Formula, Symmetry, System, Theory, Remark, Result, lab value
ordered Cd₀.₅Zn₀.₅O (112̄0), No. 156, thickness t = 10.1 Å, PBEsol0, -, calculated Eg 2.71 eV, -
NaVWO6, R3, -, r²SCAN, -, E_f -2.36 eV/atom, -
cesium praseodymium mercury selenide (CsPrHgSe₃), No. 63, -, GGA-PBE, -, ρ_calc 5.68 g cm⁻³; decomposition energy ΔEd (compound minus competing phases) -25 meV/atom, "density = 6.153 g/cm³ (orthorhombic, 153 K, calculated from X-ray cell)"
NaGe2Si4, Cmcm, -, r²SCAN+rVV10, -, total magnetic moment per atom 0.00 μB per atom, -
Ti-Pd-Pt compound Ti₂Pd₃Pt₃, No. 194, -, r²SCAN, -, smallest principal plasma frequency 2.27 eV; ωp (maximum over directions) 3.02 eV; ρ0λ 33.5 10⁻¹⁶ Ω m²; ρ0λ along the optimal transport axis 21.7 10⁻¹⁶ Ω m²; (ρλ)_max (worst axis) 45.9 10⁻¹⁶ Ω m²; root-mean-square band velocity at EF 3.95 10⁵ m/s, -
CsHoTe2, I-42d, -, GGA-PBE, -, mean atomic volume 51.9 Å³/atom, -
YPS₄, No. 82, -, PET-OMat-S+D3(BJ) (machine-learned potential), -, mean atomic volume 22.3 Å³/atom, YPS4 (I41/acd): volume = 22.47 Å³/atom (diffraction)
cerium molybdenum iridium silicide (CeMoIr₄Si₂), No. 71, -, r²SCAN, -, ρ_calc 13.57 g cm⁻³; cohesive energy of the solid 6.57 eV/atom; DOS at EF 0.74 per eV per atom, -
ordered Sr₀.₅Ca₃.₅Pd, No. 225, -, r²SCAN, -, E_f -0.30 eV/atom, -
ordered Si₀.₅Ge₀.₅, No. 194, -, SevenNet-0 (machine-learned potential), doubtful: it relaxed to a cell whose proportions differ from the given one's by over 8%, bulk modulus K 89 GPa, -
barium telluride (Ba₄Te₃), No. 220, -, r²SCAN+rVV10, -, calculated Eg 0.00 eV, -
copper scandium selenide (CuScSe₂), No. 156, -, HSE, -, calculated Eg 1.57 eV, -
uranium nickel antimonide (UNiSb₂), No. 129, -, r²SCAN+rVV10, -, maximum magnetic moment on an individual atom 2.35 μ_B; magnetic polarization J 0.00 T; magnitude of the spin polarization at the Fermi level 0.0 %; energy of the lowest non-ferromagnetic order relative to the ferromagnetic state -43 meV per magnetic atom, -
gadolinium iridium hydride (GdIrH₆), No. 216, -, r²SCAN, -, maximum magnetic moment on an individual atom 6.93 μ_B; magnetic polarization J 0.99 T; energy of the lowest non-ferromagnetic order relative to the ferromagnetic state 1 meV per magnetic atom, -
gold niobium iodide (AuNbI₆), No. 15, -, HSE, -, calculated smallest valence-to-conduction band separation at the same k-point 1.38 eV, -
Mg4Ag3Bi, P4/mmm, -, r²SCAN, -, ρ_calc 6.47 g cm⁻³; decomposition energy ΔEd (compound minus competing phases) 73 meV/atom; cohesive energy of the solid 2.38 eV/atom; DOS at EF 0.25 per eV per atom, -
oldhamite (CaS), -, "(111)-plane biaxial strain: +1.6%, cell clamped out of plane", GGA-PBEsol, -, ⟨dNN⟩ 2.851 angstrom; min. Ca–1NN distance 2.851 angstrom; d_max from Ca to its first coordination shell 2.851 angstrom, -
cubic Rb₂S, -, -, DFT-LDA, -, electron band mass 0.32 m_e, -
sodium strontium bismuth iodide (NaSr₃Bi₄I₂), No. 139, -, r²SCAN, -, "width of the energy window where the principal components of Re ε differ in sign 2.30 eV; C* value in CIELAB colour space 26; CIE L* 81; redness (a*) -1; b* color value (+ yellow, − blue) 26; minimum plasma energy over polarizations 0.36 eV", -
cobalt chloride (CoCl₂), No. 64, -, r²SCAN+rVV10, -, total magnetic moment per atom 0.00 μB per atom, -
CsPSO₆, No. 11, -, r²SCAN+rVV10, -, bulk modulus K 42 GPa, -
beta-GaO₂H, No. 31, -, "r²SCAN, for one domain at 0 K", -, unsigned longitudinal piezoelectric modulus d in the c direction 7.7 pC/N, -
TaOI₂ (100), No. 12, -, r²SCAN+rVV10, -, surface IP 5.26 eV, -
rhombohedral ZrCoF₆, -, -, r²SCAN+U, -, ρ_calc 3.64 g cm⁻³; decomposition energy ΔEd (compound minus competing phases) 21 meV/atom, -
rubidium mercury fluoride (Rb₂HgF₄), No. 139, -, HSE, -, calculated smallest valence-to-conduction band separation at the same k-point 5.26 eV, -
zinc-blende BePo, -, -, HSE, -, calculated Eg 2.20 eV, -
copper zinc oxide (Cu₂ZnO₄), No. 141, spin-unpolarized, r²SCAN, -, E_f -0.90 eV/atom, -
cesium sodium iridium oxide (Cs₂Na₂IrO₄), No. 12, -, r²SCAN, -, E_f -1.40 eV/atom, -
NaRbSiO₃, No. 9, -, r²SCAN, -, G 19.6 GPa; Young's modulus E 52.7 GPa, -
lithium lanthanum iron oxide (LiLa₂FeO₆), No. 148, -, r²SCAN+U, -, ρ_calc 6.43 g cm⁻³; decomposition energy ΔEd (compound minus competing phases) -28 meV/atom, -
thallium vanadium oxide (Tl₃VO₄), No. 173, -, r²SCAN, -, mean atomic volume 21.5 Å³/atom, -
rock-salt CdTe, No. 225, -, PET-OMAD-S (machine-learned potential), -, mean atomic volume 26.9 Å³/atom, CdTe (F-43m): volume = 34.01 Å³/atom (diffraction)